Measured properties

Experiments find that NiMn3N (cubic antiperovskite, Pm-3m, Z = 1) has a cell volume V of 58.68 Å³.
Experiments find that Sr2MnGe2O7 (melilite type, P-421m, Z = 2, ceramic) has a cell volume V of 362.6 Å³.
Experiments find that K2Zn6O7 (P42nm, 30 atoms per cell, diffraction) has a cell volume V of 395.9 Å³.
Experiments find that FePO4 (rodolicoite, P3121, 18 atoms per cell) has a cell volume V of 247.5 Å³.
Experiments find that Ga3Ta (D022, I4/mmm, 8 atoms per cell) has a cell volume V of 125.4 Å³.
Experiment gives LaYbS3 (Pnma, 60 atoms per cell, 193 K, diffraction) a cell volume V of 1386 Å³.
Experiment gives CdAl2S4 (I-4, 14 atoms per cell, diffraction) a cell volume V of 311.5 Å³.
Experiments find that Lu2Ti2O7 (Fd-3m, 88 atoms per cell, X-ray diffraction) has a cell volume V of 1008 Å³.